crystal	symmetry	case	theory	result	measured
cubic TaNbMo2	Fm-3m	-	PBEsol	lowest zone-center optical phonon frequency (negative if imaginary) 188.5 1/cm; electron-phonon coupling strength λ 0.266; mean free path of electrons at room temperature 16.40 nm	-
delta-titanium(III) nitride	-	+1.6% uniaxial strain parallel to [111]	MEAM (force field)	lowest zone-center optical phonon frequency (negative if imaginary) 537.4 1/cm	-
trigonal BAl2PAs2	P3m1	-	PET-OMat-S (machine-learned potential)	lowest zone-center optical phonon frequency (negative if imaginary) 81.43 1/cm	-
B2 PdCu	Pm-3m	(001)-plane biaxial strain: +2.4%, cell clamped out of plane	MEAM (force field)	lowest zone-center optical phonon frequency (negative if imaginary) 150.9 1/cm	-
CaF2	Fm-3m	+0.5% uniaxial strain along [001]	PBEsol	lowest zone-center optical phonon frequency (negative if imaginary) 252.1 1/cm; average lattice thermal conductivity at room temperature 9.293 W m⁻¹ K⁻¹; in-plane (⊥ c) lattice thermal conductivity at room temperature 9.245 W m⁻¹ K⁻¹; κL,c(300 K) 9.390 W m⁻¹ K⁻¹; direction-averaged lattice contribution to the thermal conductivity at room temperature with every element isotopically pure 9.338 W m⁻¹ K⁻¹	unstrained CaF2 (Fm-3m): thermal conductivity = 10 W/(m K) (295 K); unstrained CaF2 (cubic, Fm-3m): thermal conductivity = 9.71 W/(m K) (single crystal, 309 K); unstrained CaF2 (fluorite, Fm-3m): thermal conductivity = 9.7 W/(m K) (300 K)
6H-carborundum	P6_3mc	+3% uniaxial strain parallel to [0001]	PBEsol	lowest zone-center optical phonon frequency (negative if imaginary) 138.1 1/cm; average lattice thermal conductivity at room temperature 293.9 W m⁻¹ K⁻¹; in-plane (⊥ c) lattice thermal conductivity at room temperature 335.7 W m⁻¹ K⁻¹; κL,c(300 K) 210.4 W m⁻¹ K⁻¹; direction-averaged lattice contribution to the thermal conductivity at room temperature with every element isotopically pure 330.0 W m⁻¹ K⁻¹	unstrained SiC (6H, P63mc): thermal conductivity = 4.9 W/(cm K) (298 K), thermal conductivity = 490 W/(m K) (single crystal, in the basal plane, 300 K, high purity), thermal conductivity = 273 W/(m K) (single crystal, along c, 300 K, semi-insulating)
hcp yttrium	P6_3/mmc	-	PET-OMat-S (machine-learned potential)	lowest zone-center optical phonon frequency (negative if imaginary) 77.25 1/cm	-
cubic TaW2Nb	F-43m	-	PBEsol	lowest zone-center optical phonon frequency (negative if imaginary) 162.4 1/cm; mean free path of electrons at room temperature 11.94 nm	-
trigonal Nb4Al2CN	P-3m1	-	PBEsol	lowest zone-center optical phonon frequency (negative if imaginary) 84.21 1/cm	-
ScPt2Sn	Fm-3m	-	r²SCAN	lowest zone-center optical phonon frequency (negative if imaginary) 32.39 1/cm	-
trigonal ScYAlN3	P3m1	-	PET-MAD-S 1.6 (machine-learned potential)	lowest zone-center optical phonon frequency (negative if imaginary) 151.5 1/cm; average lattice thermal conductivity at room temperature 6.233 W m⁻¹ K⁻¹; in-plane (⊥ c) lattice thermal conductivity at room temperature 5.823 W m⁻¹ K⁻¹; κL,c(300 K) 7.053 W m⁻¹ K⁻¹; direction-averaged lattice contribution to the thermal conductivity at room temperature with every element isotopically pure 6.234 W m⁻¹ K⁻¹	-
trigonal tellurium	-	-1% (0001) biaxial strain	PBEsol+D3(BJ)	lowest zone-center optical phonon frequency (negative if imaginary) 75.36 1/cm	-
RuCu2Al	Fm-3m	-	MACE-MPA-0 (machine-learned potential)	lowest zone-center optical phonon frequency (negative if imaginary) 169.1 1/cm	-
wurtzite zinc monosulfide	-	+1.5% (0001) biaxial strain	PBEsol	lowest zone-center optical phonon frequency (negative if imaginary) 68.92 1/cm	-
tetragonal MoCoNiCu	I-4m2	-	PBEsol	lowest zone-center optical phonon frequency (negative if imaginary) 185.8 1/cm	-
breithauptite (NiSb)	P63/mmc	at 5 GPa	PBEsol	lowest zone-center optical phonon frequency (negative if imaginary) 146.5 1/cm; phonon contribution to the basal-plane electrical resistivity at room temperature 7.066 micro-ohm cm; phonon-limited resistivity along the c axis at room temperature 9.215 micro-ohm cm; electron-phonon coupling strength λ 0.263; mean free path of electrons at room temperature 13.64 nm	-